Crystal & Space group & System & Functional & Result & observed \\
\hline
LiCrGe2O6 pyroxene & - & - & HSEsol & volume 10.6 Å³/atom & volume 10.79 Å³/atom (295 K, diffraction) \\
Tb4GaSbS9 & Aea2 & - & r2SCAN & formation energy -1.81 eV/atom & - \\
RbCrF6 & R-3 & - & r2SCAN+U & mean electron effective mass 13.00 m_e & - \\
ScZrPd6 & Fm-3m & - & r2SCAN & density 10.17 g/cm³; energy above competing phases -6 meV/atom; cohesive energy 5.17 eV/atom; states at Fermi level 0.17 per eV per atom & - \\
CO2 & P42/mnm & P = 2 GPa & HSE06+D3 & theoretical band gap 8.42 eV & - \\
GaAl4P4As & Cm & (010) surface, 5.8 Å film & PBEsol+D3 & surface electron affinity 5.14 eV & - \\
Fr4CoO4 & C2/m & - & r2SCAN+U+rVV10 & formation energy -1.26 eV/atom & - \\
CoNi2Zn & R-3m & (10-10) face, t_film = 5.8 Å & r2SCAN+rVV10 & density of states within about 0.2 eV of the Fermi level 0.930 states/eV per atom; spin polarisation near the Fermi level -61.39 %; largest spin moment on one atom 2.091 μB & - \\